Simulation summary

Gd3Co11B4 (P6/mmm) | r2SCAN (remark: the magnetic order is undecided) | largest atomic moment: 7.30 μB | magnetisation: 0.58 T | size of the spin polarisation at Fermi level: 50 % | lead of parallel spins over the best other order: -55 meV per magnetic atom [experiment: saturation moment per atom = 0.633 μB]
tetragonal Ti$_4$MnGa$_3$ (I4/mcm, No. 140) | r2SCAN | largest atomic moment: 3.60 μB | magnetisation: 0.03 T | size of the spin polarisation at Fermi level: 1 % | lead of parallel spins over the best other order: 10 meV per magnetic atom
tetragonal KMnTe$_2$ (I$\bar{4}$m2, No. 119) | r2SCAN | largest atomic moment: 4.15 μB | magnetisation: 0.35 T | size of the spin polarisation at Fermi level: 100 % | lead of parallel spins over the best other order: 33 meV per magnetic atom
orthorhombic KMnCl$_3$ (Imma, No. 74) | r2SCAN+U+rVV10 | largest atomic moment: 4.46 μB | magnetisation: 0.00 T | lead of parallel spins over the best other order: -38 meV per magnetic atom [experiment: KMnCl3 (β, Pnma): ordered moment = 3.78 μB (for Mn, spiral magnetic structure)]
trigonal VFeBe$_4$ (P$\bar{3}$m1, No. 164) | r2SCAN | largest atomic moment: 2.35 μB | magnetisation: 0.00 T | size of the spin polarisation at Fermi level: 0.0 % | lead of parallel spins over the best other order: -33 meV per magnetic atom
cubic TiNb$_2$Re (Fm$\bar{3}$m, No. 225) | r2SCAN | largest atomic moment: 0.61 μB | magnetisation: 0.00 T | size of the spin polarisation at Fermi level: 0.0 % | lead of parallel spins over the best other order: -12.5 meV per magnetic atom
hexagonal Y$_3$Zr$_2$In$_3$ (P6$_3$/mcm, No. 193) | r2SCAN | largest atomic moment: 0.61 μB | magnetisation: 0.19 T | size of the spin polarisation at Fermi level: 7 % | lead of parallel spins over the best other order: 15.5 meV per magnetic atom
tetragonal Mn$_3$GaN (P4/mmm, No. 123) | r2SCAN | largest atomic moment: 3.43 μB | magnetisation: 0.00 T | size of the spin polarisation at Fermi level: 0.0 % | lead of parallel spins over the best other order: -158 meV per magnetic atom [experiment: Mn3GaN (cubic, Pm-3m): ordered moment = 2.34 μB (for Mn, 4.2 K)]
tetragonal FeCo$_2$Pd (I$\bar{4}$, No. 82) | r2SCAN | largest atomic moment: 3.10 μB | magnetisation: 1.67 T | size of the spin polarisation at Fermi level: 64 % | lead of parallel spins over the best other order: 125.4 meV per magnetic atom
tetragonal FeAsO$_4$ (I4$_1$md, No. 109) | r2SCAN | largest atomic moment: 3.83 μB | magnetisation: 0.00 T | lead of parallel spins over the best other order: -138.8 meV per magnetic atom [experiment: FeAsO4 (P21/c): ordered moment = 4.01 μB (for Fe, 4.2 K, time-of-flight neutron powder diffraction)]
wurtz-kesterite Li$_2$CoSnS$_4$ | r2SCAN | largest atomic moment: 2.36 μB | magnetisation: 0.00 T | lead of parallel spins over the best other order: -1 meV per magnetic atom
monoclinic Li$_2$Fe$_5$F$_{12}$ (C2/m, No. 12) | PBE | largest atomic moment: 3.42 μB | magnetisation: 0.62 T | lead of parallel spins over the best other order: -29 meV per magnetic atom
Li3Cr2O5 (P1) | r2SCAN+U (remark: the magnetic order is undecided) | largest atomic moment: 2.31 μB | magnetisation: 0.00 T | lead of parallel spins over the best other order: -1 meV per magnetic atom
monoclinic FeNbO4 (P2/c) | r2SCAN+U | largest atomic moment: 3.98 μB | magnetisation: 0.00 T | lead of parallel spins over the best other order: -12.6 meV per magnetic atom
rhombohedral Fe$_5$Co$_3$ (R$\bar{3}$m, No. 166) | r2SCAN | largest atomic moment: 2.99 μB | magnetisation: 2.44 T | size of the spin polarisation at Fermi level: 12 % | lead of parallel spins over the best other order: 169 meV per magnetic atom
tetragonal Gd$_2$AuBi$_4$ (P$\bar{4}$m2, No. 115) | r2SCAN | largest atomic moment: 7.09 μB | magnetisation: 0.00 T | size of the spin polarisation at Fermi level: 0.0 % | lead of parallel spins over the best other order: -9 meV per magnetic atom